DFT results

Compound & Symmetry & System & Theory & Remark & Theoretical band gap [eV] & experimental value \\
\hline
Ga4SbAs3 & Cm & -1.5% uniaxial strain along [001] & HSE06 hybrid DFT & - & 0.55 & GaAs0.75Sb0.25 (alloy, F-43m): band gap 1.08 eV (film, 300 K, photoemission) \\
rhombohedral double perovskite Ba2BiTaO6 & - & -2.4% strain along the [11-20] axis, no transverse cell relaxation & HSE06@PBE & doubtful: the cells may differ in a second way, such as a distortion that only some of them made, so their differences needn't come from the stated change & 3.46 & Ba2BiTaO6 (R-3): band gap 3.2 eV (film, 40 nm, optical absorption) \\